Compound & Space group & System & measured & Functional & Result \\
\hline
beta-Zn2V2O7 & C2/m & -3.6% uniaxial strain along [100] & - & r2SCAN & calculated minimum direct band gap 2.331 eV \\
VBaO2 & P4/mmm, #123 & - & - & r2SCAN+U & magnetic moment 0.0 Bohr magnetons per atom \\
TaWGe2Si2 & P4/mmm, #123 & - & - & PBE & density of states within about 0.2 eV of the Fermi energy 0.261 states/eV per atom \\
MoGe & P-6m2, #187 & - & - & PBE & average volume per atom 16 Å3/atom \\
β-Sn & I41/amd & at 1 GPa & Sn (I41/amd) at ambient pressure: volume = 27.05 Å³/atom (diffraction) & LDA+SOC & average volume per atom 26 Å3/atom \\
HfWC2 & P-6m2, #187 & - & - & PBEsol & formation enthalpy -0.3 eV per atom \\
Pd2Ga3 & P-3m1 & - & - & r2SCAN & magnetic moment 0.0 Bohr magnetons per atom \\
BeCo2YB5 & Imm2, #44 & - & - & PBE & density 5.42 g/cc; formation energy with respect to competing phases 125 meV per atom; cohesion energy 5.84 eV per atom; electronic density of states at the Fermi level N(EF) 0.52 per eV per atom \\
platinum ditelluride (PtTe2) & - & two-dimensional structure, two layers, parallel, Te over a deeper Te & - & PBE+D3(BJ) & density of states within about 0.2 eV of the Fermi energy 0.299 states/eV per atom; bilayer binding energy 0.719 J/m2 \\
Al5CuZr3 & P-3m1, #164 & - & - & r2SCAN & average volume per atom 17 Å3/atom \\
Ir2CoSe4 & Fd-3m, #227 & - & - & r2SCAN+rVV10 & site magnetic moment (max.) 2.14 μ_B; magnetization 0.00 T; energy advantage of parallel spin alignment over the best alternative arrangement -106 meV per magnetic atom \\
AsSBr & Pna21, #33 & - & - & HSE06+D3 & calculated minimum vertical gap between the valence and conduction bands 3.02 eV; density 4.16 g/cc; formation energy with respect to competing phases -11 meV per atom \\
ordered Cs1.5Na0.5O & R-3m, #166 & - & - & HSE06 & calculated VBM–CBM gap 2.0 eV \\
rock-salt ZnO & Fm-3m & -1% biaxial strain in the (110) plane & unstrained ZnO (P63mc): static permittivity = 8.33 & PBE & static relative permittivity 29 \\
diiron nitride (Fe2N) & P63/mmc, #194 & - & Fe2N (phase not stated): density = 7.08 g/cm³ (X-ray density) & r2SCAN & density 7.03 g/cc; formation energy with respect to competing phases 121 meV per atom; cohesion energy 4.69 eV per atom; electronic density of states at the Fermi level N(EF) 0.20 per eV per atom \\
Ga3Ni2 & P-3m1, #164 & - & - & r2SCAN, with faces that PET-OMat relaxed and DFT didn't & nanoparticle formation energy at a size of 5 nm, from slabs relaxed only with a machine-learned interatomic potential -0.293 eV per atom \\